DFT results

| Compound | Space group | Case | Functional | Result | lab value |
|---|---|---|---|---|---|
| Ga2Si4O11 | P-1 | - | r²SCAN | theoretical density 3.72 g cm⁻³; atomization energy per atom 5.94 eV/atom | - |
| bismuth chromite | Pnma | transition: Néel | r²SCAN+U fit to orders | molecular-field Néel point (fit to ordered spin states) 121 K; Weiss temperature θ from a fit to spin-configuration energies -119 K; width of the magnon spectrum from mapping the energies of magnetic orders onto a spin model 22 meV; magnon velocity v$_{m}$ by energy-mapping analysis 7.9 km/s | BiCrO3 (C2/c): Curie-Weiss temperature = -351 K (fitted between 250 and 400 K, from the magnetic susceptibility, on a polycrystal) |
| Ti$_{2}$VCN$_{2}$ | P3m1 | - | PET-MAD-S 1.6 (machine-learned potential) | average volume per atom 9 Å^3/atom | - |
| Na$_{2}$HgO$_{2}$ | I4/mmm | - | r²SCAN+rVV10 | average volume per atom 15 Å^3/atom | volume = 15.58 Å³/atom (diffraction) |